According to HSE06, Ca2AuGa3 in Cm (-0.8% uniaxial strain along [001]) has a density of states within about 0.2 eV of the Fermi level of 0.313 states/eV per atom, an energy relative to the unstrained cell of 0.327 meV/atom and a uniaxial stress, positive in tension of -0.687 GPa.
According to r2SCAN+rVV10, PdTeI in P4_2/mmc, #131 has a bulk modulus of 32 GPa.
According to r2SCAN, Ca3N2 in R-3c, #167 (at 600 kelvin) has a lattice thermal conductivity within one 100 nm grain (a) of 2.9 W/(m K), a lattice thermal conductivity within one 100 nm grain (b) of 2.9 W/(m K) and a lattice thermal conductivity within one 100 nm grain (c) of 3.4 W/(m K).
According to r2SCAN+rVV10, a neutral Pb-on-Ba antisite (Pb_Ba) in Ba2PbB6O12 in R-3, #148 (42-atom cell, chemical potentials of the pure elements) has a defect formation energy of 4.80 eV.
At the r2SCAN + spin-orbit coupling level, LaCr2C2 in I4/mmm, #139 shows an orbital moments (spins along c, Cr) of -0.012 μB and an orbital moments (spins along a, Cr) of -0.012 μB.
According to HSE06, a Si–O defect pair (Si_As–O_As) in zinc blende GaAs (remark: the host may rearrange around O_As–Si_As(-2)) has a net spin moment (charge -2) of 0 μB.
According to revTPSS, CoS2 in Pa-3, #205 has a calculated band gap of 0.00 eV. When it is measured, the band gap is 0 eV (a metal, no gap).
At the r2SCAN level, Co3FeNbTe4 in Cm, #8 shows a shear modulus of 27 GPa and a Young's modulus of 70 GPa.
According to r2SCAN, TaNiB2 in Pnma, #62 has a states at the Fermi level of 0.21 per eV per atom.
At the SCAN+rVV10 level, Cd2Al2O5 in R3m, #160 (remark: doubtful: it includes the strain energy of another functional's geometry) shows an energy of formation of -2.24 eV per atom.
According to r2SCAN, LiCu2O2 in Pnma, #62 has an energy above hull of 0.0 meV/atom, a cohesive energy of 4.11 eV/atom and a density of 5.51 g/cm³.
According to r2SCAN, delta′-NbN in P6_3/mmc, #194 (-0.8% strain applied along the [0001] axis) has a lowest optical phonon at the zone centre (negative if imaginary) of 177.8 cm⁻¹, a resistivity from phonons at 300 K (in the basal plane) of 18.38 μΩ cm, a resistivity from phonons at 300 K (along c) of 14.48 μΩ cm, an electron-phonon coupling constant λ of 0.187 and an electrons' mean free path at 300 K of 15.59 nm. Measurements on unstrained NbN (Fm-3m) find an electron–phonon coupling constant of 0.906 (by McMillan's formula). Measurements on unstrained NbN (fcc, Fm-3m) find a resistivity of 78 μΩ cm. Measurements on unstrained NbN (phase not stated) find a resistivity of 78 μΩ cm.
According to r2SCAN+rVV10 shifted to the HSE06 gap, C22H18N4O4 in P-1, #2 has a refractive index at 589 nm (at 23° from a) of 1.63, a refractive index at 589 nm (at 20° from b) of 2.19 and a refractive index at 589 nm (at 28° from c) of 2.25.
According to r2SCAN+rVV10, C12H10Cl2HgN4 in P-1, #2 has an elastic constant (C45) of -1.3 GPa, an elastic constant (C46) of 2.4 GPa and an elastic constant (C56) of -0.2 GPa.
According to HSE06, a Sn–F defect pair (Sn_Si–F_O) in alpha-quartz SiO2 in P3_221, #154 has a transition level above valence band (+1/0) of 3.80 eV and a transition level below conduction band (+1/0) of 3.98 eV.
At the B3PW91 level, TiNAt in Pmmn shows a calculated band gap of 0.23 eV.
According to r2SCAN, Cd replacing Co (Cd_Co) in PdCoO2 delafossite (site fraction 1/7) (remark: doubtful) has a substitution energy of 2.87 eV.
According to r2SCAN, the W2C (0001) surface in P-31m, #162 (top layer half a layer of C, then 3 W) has an outer atoms move out from slab middle (C) of -0.17 Å.
According to r2SCAN, TiFe4Ir in F-43m, #216 has an energy of formation of -0.20 eV per atom.
At the r2SCAN with HSE06 band edges level, Li on Zn's site in Zn2SiO4-III in Pnma (remark: further charges may be stable) shows a zero phonon line (electron capture at charge 0) of 3.22 eV, a relaxation energy (electron capture at charge 0) of 1.30 eV, a mean phonon energy (electron capture at charge 0) of 69 meV, a lower bound on the Huang Rhys factor (electron capture at charge 0) of 19.0, a classical barrier to nonradiative capture (electron capture at charge 0) of 0.70 eV and an emission peak if radiative (electron capture at charge 0) of 1.91 eV.
According to HSE06, GaNbVO6 in P4_2nm, #102 has a calculated band gap of 3.02 eV.
According to r2SCAN, Sc3Y2GaN6 in P-6m2 has a mean electron mass of 0.54 electron masses.
At the PET-MAD-S 1.6 (machine-learned potential) level, LaAgZnAs2 in P3m1, #156 shows a mean lattice thermal conductivity at 300 K of 1.530 W/(m K), a lattice thermal conductivity across the c axis at 300 K of 1.809 W/(m K), a lattice thermal conductivity along the c axis at 300 K of 0.973 W/(m K) and a mean lattice thermal conductivity at 300 K with a single isotope of each element of 1.532 W/(m K).
At the r2SCAN level, the Ti3Mn3Sn2 (310) surface in Pn-3m, #224 shows a surface energy of 1.52 J/m².
According to r2SCAN, BaMg2Ga2 in I4/mmm has an interband ε2 (0.5 eV) of 23, an interband ε2 (0.75 eV) of 16, an interband ε2 (1 eV) of 18, an interband ε2 (1.25 eV) of 18, an interband ε2 (1.5 eV) of 18 and an interband ε2 (2 eV) of 17.
According to r2SCAN, Sr2Pd4ZnGe3 in P-4m2, #115 has an electrons per atom (filled shells, Pd 4d) of 9.4, a band centre from the Fermi level (filled shells, Pd 4d) of -3.46 eV, an electrons per atom (filled shells, Zn 3d) of 10, a band centre from the Fermi level (filled shells, Zn 3d) of -7.48 eV, an electrons per atom (filled shells, Ge 4s) of 1.6 and a band centre from the Fermi level (filled shells, Ge 4s) of -8.77 eV.
At the r2SCAN with HSE06 band edges level, Er on Ga's site in Ga2O3 in Pbcn (remark: further charges may be stable) shows a zero phonon line (electron capture at charge +1) of 3.35 eV, a relaxation energy (electron capture at charge +1) of 1.32 eV, a mean phonon energy (electron capture at charge +1) of 57 meV, a lower bound on the Huang Rhys factor (electron capture at charge +1) of 23.2, a classical barrier to nonradiative capture (electron capture at charge +1) of 0.78 eV and an emission peak if radiative (electron capture at charge +1) of 2.03 eV.
According to PBEsol, ordered Ga0.75Al0.25P0.25Sb0.75 in Cm, #8 has a lowest optical phonon at the zone centre (negative if imaginary) of 45.34 cm⁻¹.
At the r2SCAN level, LaNi5Si3 in Cmcm, #63 shows a field gradient Vzz (La) of 3.21 ×10²¹ V/m², a field gradient's asymmetry (La) of 0.49, a quadrupole coupling size (La) of 16.0 MHz and a highest NQR line (La) of 3.34 MHz.
According to r2SCAN+D3(BJ), C6H4S4 in P2_1/c, #14 (at a pressure of 3 GPa) has a volume of 11.7 Å³ per atom. When C6H4S4 (P21/c) at ambient pressure is measured, the volume is 13.96 Å³/atom (150 K, diffraction).
At the r2SCAN+rVV10 level, cubic Cu3TaS4(100) grown on cubic MgAl2O4(100), lattice match 2 shows a shortest distance across of 1.94 Å.
At the r2SCAN level, SrCaRuO4 in I4mm, #107 shows a log moment slope with log volume of 0.07 and a hydrostatic bulk modulus of 153 GPa.